First-principles data

* epsilon-titanium(II) oxide: r2SCAN+U mean atomic volume 10.5 Å3/atom [experiment: TiO (Fm-3m): volume 9.11 Å³/atom (diffraction)]
* Al2SSe2 (space group Cc): BEEF-vdW mean atomic volume 25.2 Å3/atom